First-principles data

r2SCAN+rVV10 predicts that alpha-RuP4 (space group P21/c) has a volume of 15.4 Å³ per atom. Experiment gives RuP4 (P-1) a volume of 15.44 Å³/atom (diffraction).
r2SCAN gives Ga3 Hf1 Ni12 (space group P4/mmm) a field gradient Vzz (Hf) of 2.06 ×10²¹ V/m², a field gradient's asymmetry (Hf) of 0.00, a quadrupole coupling size (Hf) of 168 MHz and a highest NQR line (Hf) of 36.0 MHz.
r2SCAN predicts that As1 Ba1 Ga1 O1 (space group P63mc) has an energy above hull of 0.0 meV/atom, a cohesive energy of 4.41 eV/atom and a density of 5.37 g/cm³.
r2SCAN with spin–orbit coupling predicts that holes in Ba2 O8 P2 Sr1 (space group R-3m) has a highest power factor over relaxation time (300 K) of 13 ×10¹⁰ W/(m K² s), a highest power factor over relaxation time (600 K) of 22 ×10¹⁰ W/(m K² s) and a highest power factor over relaxation time (900 K) of 22 ×10¹⁰ W/(m K² s).
r2SCAN gives Au1 Ga1 Pt1 (space group P63/mmc) a density of states within about 0.2 eV of the Fermi level of 0.320 states/eV per atom.
PBEsol predicts that B1 Ge2 P1 (space group I-42d) has a formation energy of 0.00 eV per atom.
r2SCAN gives Ba2In5Ga3 (space group P-4m2) (remark: metallic, and in good metals electrons carry most of the heat) a bulk over shear modulus of 2.02, a longitudinal sound speed of 3.38 km/s, a transverse sound speed of 1.84 km/s, a mean sound speed of 2.06 km/s, a Debye temperature of 204 K and a minimum lattice thermal conductivity of 0.43 W/(m K).
r2SCAN with HSE06 band edges predicts that PtSn on a GaN(000-1) substrate (remark: this method failed its lab check) has an electron barrier of 1.98 eV and a hole barrier of 1.17 eV.
PBEsol predicts that O1 Ti2 Zr2 (space group P4/mmm) has an elastic constant C33 of 236.5 GPa, an elastic constant C44 of 71.72 GPa, a Poisson's ratio (Hill average) of 0.295, a longitudinal speed of sound in a polycrystal of 6.327 km/s, a transverse speed of sound in a polycrystal of 3.413 km/s and an elastic Debye temperature of 448.7 K.
PBEsol+U predicts that SnV3O8 (space group P1) has a static dielectric constant of 26.1.
PBEsol predicts that Ag3 S1 Se3 Ta1 (space group R3m) (-0.75% biaxial strain in the (0001) plane) has a lowest optical phonon at the zone centre (negative if imaginary) of 42.30 cm⁻¹, a mean electronic relative permittivity of 5.625 and a long-wavelength refractive index (mean over directions) of 2.372.
PBEsol+DMFT gives C1 La1 Si2 V2 (space group P4/mmm) (on the lattice of LaMo2Si2C) a largest lasting moment of a d shell in the paramagnet of 0.488 μB, a largest instantaneous moment of a d shell of 1.876 μB and a mass enhancement of the quasiparticles of 1.509.
r2SCAN+rVV10 gives Br3 Yb1 (space group C2/m) an energy above hull of 0.0 meV/atom, a cohesive energy of 3.54 eV/atom, a density of 5.22 g/cm³ and a formation energy with spin-orbit coupling of -1.886 eV/atom. In the lab, Br3 Yb1 (FeCl3 type, R-3) shows a density of 5.1 g/cm³. In the lab, Br3 Yb1 (R-3) shows a formation enthalpy of -775 kJ/mol (298 K).
r2SCAN predicts that Mg3NpZr2N6 (space group C2/m) has an energy above hull of 48 meV/atom, a cohesive energy of 5.61 eV/atom, a density of 6.62 g/cm³ and a formation energy with spin-orbit coupling of -1.479 eV/atom.
r2SCAN+rVV10 predicts that BaPt4Sb6 (space group C2/c) has a field gradient Vzz (Ba) of -5.57 ×10²¹ V/m², a field gradient's asymmetry (Ba) of 0.36, a quadrupole coupling size (Ba) of 31.8 MHz and a highest NQR line (Ba) of 16.2 MHz.
r2SCAN+rVV10 gives C12H9ClMnN8 (space group P-1) a mean Bader charge (Mn) of 1.53 e, a mean Bader charge (C) of 0.18 e, a mean Bader charge (N) of -0.54 e, a mean Bader charge (H) of 0.10 e and a mean Bader charge (Cl) of -0.25 e.
r2SCAN predicts that Au2 Mg1 Pt5 (space group I4/mmm) has a reflectance (450 nm) of 64 %, a reflectance (550 nm) of 67 %, a reflectance (633 nm) of 69 % and a reflectance (650 nm) of 69 %.
LDA gives 2H-WTe2 (at 4 GPa) an onset of strong absorption (10 per μm) of 1.387 eV, a reflectance at 589 nm of 47.84 %, a refractive index at 589 nm of 4.950, an extinction coefficient at 589 nm of 1.600, a refractive index at 193 nm of 1.632 and an extinction coefficient at 193 nm of 2.216.
r2SCAN gives LaRhPd2Ga4 (space group R-3m) a colour CIELAB (L*) of 76, a colour CIELAB (a*) of 0.00, a colour CIELAB (b*) of 5 and a colour CIELAB (C*) of 5.
PBEsol gives YAgSe2 (space group C2) a volume of 23.8 Å³ per atom.
r2SCAN predicts that Bi3 Ca2 Pd4 (space group Cmce) has a states at the Fermi level of 0.34 per eV per atom.
r2SCAN+rVV10 with HSE06 band edges gives As_S in ottemannite Sn2S3 (site 4c at 0.02 0.25 0.39, in the growth that favours it most) (remark: further charges may be stable) a formation energy with Fermi level in mid gap of 0.68 eV.
an estimate of Ce³⁺'s light (r2SCAN+U ΔSCF and a learned potential's force constants) gives B3 Li1 N6 Sr4 (space group Im-3m) an estimated Stokes shift of Ce³⁺ of 0.26 eV and an estimated width of each of Ce³⁺'s two emission bands at 300 K of 214 meV.
r2SCAN predicts that Co4 Ir3 Ti1 (space group I4/mmm) (at 9 GPa) (remark: doubtful) has a lattice constant a of 4.135 Å, a lattice constant c of 11.78 Å, a density of 14.19 g/cm³, a mean distance to the nearest neighbour of 2.531 Å and a mean distance from the Ir site to its 8 nearest neighbours of 2.538 Å.